Simulation summary

According to r2SCAN+rVV10 with HSE06 band edges, SnSe on WS2 has an electron barrier from the lower sheet into the upper of 0.547 eV.
At the r²SCAN level, CuPd6Sb2 (C2/m, monoclinic) shows an electrons per atom (filled shells, Pd 4d) of 9.4, a band centre from the Fermi level (filled shells, Pd 4d) of -3.06 eV, an electrons per atom (filled shells, Cu 3d) of 9.8, a band centre from the Fermi level (filled shells, Cu 3d) of -2.43 eV, an electrons per atom (filled shells, Sb 5s) of 1.5 and a band centre from the Fermi level (filled shells, Sb 5s) of -10.45 eV.
At the LDA level, As2CuU (P4/nmm, tetragonal) shows a density of states within about 0.2 eV of the Fermi level of 1.811 states/eV per atom, a spin polarisation near the Fermi level of 79.10 % and a largest spin moment on one atom of 1.795 μB.
At the r²SCAN level, Ge3SiSr3 (C2/m, monoclinic) shows an electrons per atom (filled shells, Ge 4s) of 1.6, a band centre from the Fermi level (filled shells, Ge 4s) of -8.49 eV, an electrons per atom (filled shells, Ge 4p) of 3.4, a band centre from the Fermi level (filled shells, Ge 4p) of -2.61 eV, an electrons per atom (filled shells, Si 3p) of 3.0 and a band centre from the Fermi level (filled shells, Si 3p) of -3.78 eV.
According to r2SCAN+rVV10, S5TeTi3 (P3m1, trigonal) has a volume of 20.6 Å³/atom.
At the r²SCAN level, AgLa2Pd2 (P4/mbm, tetragonal) shows an interband ε2 (3 eV) of 9.7 and an interband ε2 (5 eV) of 7.1.
According to r²SCAN, AuCuGa (P42/mmc, tetragonal) has a reflectance (450 nm) of 67 %, a reflectance (550 nm) of 71 %, a reflectance (633 nm) of 66 % and a reflectance (650 nm) of 65 %.
At the r2SCAN+rVV10 shifted to the HSE06 gap level, AgI4Pu (P2/m, monoclinic) shows a calculated onset above band gap of 0.22 eV, an onset of direct absorption at 10 per μm of 4.36 eV, a direct absorption at 589 nm of 0.00 per μm and an efficiency of an ideal solar cell 0.5 μm thick by direct absorption of 13.5 %.
At the LDA level, Li2BaGaAlO2N2 (P2/m) shows a bulk modulus of 115 GPa.
According to r²SCAN, AgGa3Zr3 (C2/m, monoclinic) has a states at the Fermi level of 0.56 per eV per atom.
According to r2SCAN+rVV10 with HSE06 band edges, Pm-3m Cu3Au (100)/I41/a SrWO4 (001) (remark: this method failed a lab check: a barrier's change between two metals on one substrate) has an electron barrier of 1.15 eV and a hole barrier of 4.80 eV.
According to r2SCAN+rVV10 with HSE06 band edges, Pnma PdSi (101)/F-43m GaAs (110) (remark: this method failed a lab check: a barrier's change between two metals on one substrate) has an electron barrier of 0.909 eV and a hole barrier of 0.397 eV.
According to r²SCAN, amorphous hafnium lanthanum oxide (Hf0.93La0.07O1.965) (remark: a learned potential made the glass) has a static dielectric constant of 19.764.
According to r²SCAN, Sc3Co (Immm) has a field gradient Vzz (Co) of -6.00 ×10²¹ V/m², a field gradient's asymmetry (Co) of 0.40, a quadrupole coupling size (Co) of 61.0 MHz and a highest NQR line (Co) of 12.8 MHz.
At the r²SCAN level, BiCu2O2(AsO4) (Pnma) (at 300 K) shows a cubic forces at classical thermal displacements percent of harmonic of 17, a four phonon percent of heat carrying phonons scattering of 16 and a tunnelling percent of conductivity of 14.
At the r²SCAN level, Al6C3TeS2 (C2) shows a volume of 16.4 Å³/atom.
At the HSE level, C_i^× in C2TaV (P3, trigonal) (36-atom cell) shows a density of states within about 0.4 eV of the Fermi level of 0.292 states/eV per atom.
At the LDA level, RuTeCl (C2/m) (remark: doubtful: it includes the strain energy of another functional's geometry) shows a formation energy of -0.35 eV/atom.
According to r²SCAN, NdNiGa (Pnma) has a phonon-limited resistivity at 300 K of 83.0 μΩ cm.
According to r²SCAN, the (110) surface plane of Fe2MgY6 (Immm, orthorhombic) has a surface energy of 0.95 J/m2.
According to r2SCAN+D3(BJ), Bi_Se (site 3 of 3) in ordered InSe0.75S0.25 (P63mc, hexagonal) (1 in 18) has a substitution energy of 2.43 eV.
According to r2SCAN with HSE06 band edges, the Si (100)–Cd interface has an electron barrier of 0.602 eV and a hole barrier of 0.517 eV. When Cd on Si is measured, the Schottky barrier for electrons is 0.78 eV (n-type Si, electrochemically deposited polycrystalline metal, I-V).
At the r2SCAN and r2SCAN+rVV10 level, ZnInAlTeSe3 (P1) (remark: signs depend on the cell's orientation) shows an electrons' part of the Pockels coefficient (r63) of -3.14 pm/V, an electrons' part of the Pockels coefficient (r41) of -3.19 pm/V, an electrons' part of the Pockels coefficient (r52) of -3.13 pm/V, an electrons' part of the Pockels coefficient (r23) of -0.64 pm/V, an electrons' part of the Pockels coefficient (r11) of -0.68 pm/V and an electrons' part of the Pockels coefficient (r53) of -0.50 pm/V.
According to r²SCAN, Co2GeNi (P4/mmm, tetragonal) has a largest spin moment within a sphere of 1.66 μB and a best other order less best altermagnet of -335 meV per magnetic atom.
According to GGA-PBEsol, K3SbSe3 (R3m, rhombohedral) has a volume of 32.3 Å³/atom. Measurements on K3SbSe3 (P213) find a volume of 33.51 Å³/atom (diffraction).
At the r²SCAN level, the (130) surface of Sc11Mg4Hf5As20 (I4/m) shows a surface energy of 0.81 J/m2.
At the DD-RSH-CAM level, O4Pb2Sn (I4/mmm, tetragonal) (on the lattice of Ba2SnO4) shows a calculated band gap of 3.50 eV.
According to r²SCAN, FeLaY2 (Pnma, orthorhombic) has a states at the Fermi level of 0.97 per eV per atom.
At the r²SCAN level, AgCu2Mg8 (C2/m, monoclinic) shows a formation energy of -0.04 eV/atom.
At the r²SCAN level, the (112) surface plane of Bi2Zn (P41212, tetragonal) (remark: perhaps lowered by a distortion) shows a surface energy of 0.34 J/m2.
At the r²SCAN level, CSb2Ti6 (I4/mmm, tetragonal) shows a volume of 16.2 Å³/atom.
At the r2SCAN+rVV10 level, P63/mmc C(0001) on Pnma NiSi(011) shows a work of separation of 0.367 J/m², a shortest distance across of 3.20 Å and a contact potential of -0.249 eV.